formula  symmetry  case  method  V/N [Å3/atom]  measured
CsRbZn2MnTe4  Ima2  -  r²SCAN+rVV10  33.6  -
CaLaNi4Ge4  P4/mmm  -  DFT (r2SCAN)  16.9  -
BaSr2(PO4)2  R-3m  -  DFT (r2SCAN)  13.3  -
AlB2P2As  I-4m2  +1% biaxial strain in the (001) plane  SCAN  15.3  -
BaAg2As2  P4/mmm  -  PET-MAD-S 1.6 (machine-learned potential)  23.7  BaAg2As2 (I4/mmm): volume 23.02 Å³/atom (295 K, diffraction)
Pd8Zn2As  Immm  -  DFT (r2SCAN)  15.1  -
FeAu2In  Pmmm  under uniaxial strain of +1.5% in the [100] direction  DFT (r2SCAN)  17.3  -
Gd2CuO4  I4/mmm  under 2 GPa  PET-OMat-S (machine-learned potential)  12.8  Gd2CuO4 (I4/mmm) at ambient pressure: volume 12.85 Å³/atom (diffraction)
FeB2  P6/mmm  -  DFT (r2SCAN)  8.1  volume 8.12 Å³/atom (diffraction)
Fr3KF4  Cmmm  -  DFT (r2SCAN)  26.8  -
Ag3GeTe4  I-42m  -  r²SCAN+rVV10  30.5  -
RbKHgTe  F-43m  -  DFT (PBEsol)  35.9  -